[DFT (PBEsol)] BaCdSn [Imm2, #44]: bulk modulus = 37 GPa
[r²SCAN+SOC] Hf₃TaN₄ [Pmm2, #25], substitutional Ti on the Hf site (site 2 of 3), 1 in every 12 substituted: density of states within about 0.4 eV of the Fermi level = 0.321 states/eV per atom
[r²SCAN and r²SCAN+rVV10] ordered AlSb₀.₅As₀.₅ [P4̄m2, #115]: refractive indices for light polarised (across c) = 3.048, refractive indices for light polarised (along c) = 3.082
[r2SCAN meta-GGA] MoPt₁₂Zn₃ [P4/mmm, #123]: states at the Fermi level per eV per atom of its element (Mo 4d) = 1.27, states at the Fermi level per eV per atom of its element (Pt 5d) = 0.82, states at the Fermi level per eV per atom of its element (Zn 3d) = 0.013
[r2SCAN meta-GGA] La₅Pt₂Bi [I4/mcm, #140]: electrons per atom (filled shells, Bi 6s) = 1.6, band centre from the Fermi level (filled shells, Bi 6s) = -11.02 eV, electrons per atom (filled shells, Bi 6p) = 3.7, band centre from the Fermi level (filled shells, Bi 6p) = -2.58 eV
[r2SCAN meta-GGA] La₃AuS₆ [P1̄, #2]: r2SCAN gap without the coupling = 1.17 eV
[DFT (PBEsol)] CaWO4 [I41/a], +2% uniaxial strain along [001], other dimensions held (remark: without LO-TO splitting): highest zone-center phonon = 903 cm-1 [experimental value: unstrained CaWO4 (I41/a): highest zone-centre phonon = 911 cm⁻¹ (room-temperature Raman scattering)]
[r2SCAN meta-GGA] Sc₂RhCuAl₄ [Amm2, #38]: field gradient Vzz (Rh) = 3.43 ×10²¹ V/m², field gradient's asymmetry (Rh) = 0.09, field gradient Vzz (Cu) = 3.13 ×10²¹ V/m², field gradient's asymmetry (Cu) = 0.25, quadrupole coupling size (Cu) = 16.6 MHz, highest NQR line (Cu) = 8.41 MHz
[r²SCAN+rVV10] Cs3Na2PuCl9 [P-3m1]: energy above hull = 35 meV/atom, cohesive energy = 3.60 eV/atom, density = 3.62 g/cm³, formation energy with spin-orbit coupling = -2.273 eV/atom
[r2SCAN meta-GGA] Sc₅Rh(201̄) surface [C2/m, #12], top layer half a plane of Sc, then Sc and Sc: moment within spheres of topmost atoms (Sc) = 0.39 μB
[r2SCAN meta-GGA] NiMnTe [F-43m]: states at the Fermi level = 0.035 per eV per atom
[r2SCAN meta-GGA] Sr2Pt3GeSi4 [P-4m2]: formation energy = -0.81 eV/atom
[PBEsol+DMFT] Y₂CoCuC [P4/mmm, #123], at the lattice parameters of Y₂CoPdC: largest lasting moment of a d shell in the paramagnet = 0.136 μB, largest instantaneous moment of a d shell = 1.474 μB, mass enhancement of the quasiparticles = 1.156
[r2SCAN meta-GGA] Hf3O [P6322]: resistivity times mean free path along worst axis = 40.0 ×10⁻¹⁶ Ω m²
[phonons alone in r²SCAN, at 300 K] Zr₂AlC MAX phase [P6₃/mmc, #194]: mean free path of electrons at 300 K in r2SCAN, with any correction for spin-orbit coupling = 8.5 nm, phonon-limited resistivity at 300 K in r2SCAN, with any correction for spin-orbit coupling = 23.47 μΩ cm
[r²SCAN+rVV10] Cmc2₁ Si₂N₂O(100) on P6₃/mmc MoS₂(0001): shortest distance across = 2.74 Å
[HSE06 + spin-orbit coupling] C2H8Li2N10O3 [P-1], electrons (remark: The electrons are so heavy that they may hop rather than move in bands, which the calculation assumes): Seebeck coefficient at 600 K (doping 1e+18 per cm³) = -715 μV/K, Seebeck coefficient at 600 K (doping 1e+19 per cm³) = -517 μV/K, Seebeck coefficient at 600 K (doping 1e+20 per cm³) = -318 μV/K, Seebeck coefficient at 600 K (doping 1e+21 per cm³) = -110 μV/K
[r²SCAN+U shifted to the HSE06 gap] Li₅CrO₄ [P2/m, #10]: refractive index at long wavelengths = 1.81, electronic permittivity = 3.27, refractive index at 589 nm = 1.84, birefringence at long wavelengths = 0.054, birefringence at 589 nm = 0.060, Abbe number = 39
[r2SCAN meta-GGA] ScFe₂In [Pmma, #51]: largest spin moment within a sphere = 2.58 μB, best other order less best altermagnet = -301 meV per magnetic atom
[DFT (PBE)] alpha-silver gallium oxide [R3̄m, #166]: volume = 12.5 Å³/atom [experimental value: AgGaO2 (Pna21): volume = 13.59 Å³/atom (293 K, diffraction)]
[HSE06 hybrid DFT] K3VO(CO3)(O2)2 [Cm]: electronic permittivity = 2.48, refractive index = 1.57, birefringence = 0.023, reflectance below the gap = 0.050, electronic polarisability = 15.2 Å³ per formula unit
[r²SCAN+rVV10] Ba₄AsH₅ [C2/m, #12]: electron density of states mass = 1.5 m_e, effective density of conduction states at 300 K = 4.5e+19 per cm³, distance to the next conduction band = 0.19 eV, hole mass = 1.9 m_e, hole density of states mass = 4.6 m_e, effective density of valence states at 300 K = 2.5e+20 per cm³
[r2SCAN meta-GGA] Cr3Si [Pm-3n]: reflectance (450 nm) = 62 %, reflectance (550 nm) = 61 %, reflectance (633 nm) = 62 %, reflectance (650 nm) = 62 %
[r2SCAN meta-GGA] Sr₂Zn₃AlSn₄ [P4̄m2, #115], 119Sn Mössbauer parameters: mean isomer shift against CaSnO3 or SnO2 = 2.00 mm/s
[r2SCAN meta-GGA] ScTi₂TaO₈ [I4̄m2, #119]: lowest optical phonon at the zone centre (negative if imaginary) = 103.7 cm⁻¹
[r2SCAN meta-GGA] CaPd5Sn [P4/mmm]: states at the Fermi level = 0.29 per eV per atom
[r²SCAN+U] Tl2NpO2F4 [C2/m]: energy above hull = 3 meV/atom, density = 7.79 g/cm³
[HISS] In₃Te₄ [R3̄m, #166], ε_biax = +1% in the (0001) plane: calculated band gap = 0.00 eV
[r2SCAN meta-GGA] HfZn₁₁Al [C2/m, #12]: absorption of a small sphere in water (400 to 700 nm) = 7.0 μm²/μm³, absorption of a small sphere in water (700 to 1350 nm) = 3.3 μm²/μm³
[r2SCAN meta-GGA] Ca2NiRh2 [Immm]: mean spins with what they induce (Rh) = 0.33 μB
[PBEsol+DMFT] Ti₃S₄Te₂ [P3m1, #156], at the lattice parameters of Hf₃S₄Te₂: largest lasting moment of a d shell in the paramagnet = 0.057 μB, largest instantaneous moment of a d shell = 1.484 μB
[HSE06 hybrid DFT] Sb₂OSeS [C2/m, #12]: calculated band gap = 1.62 eV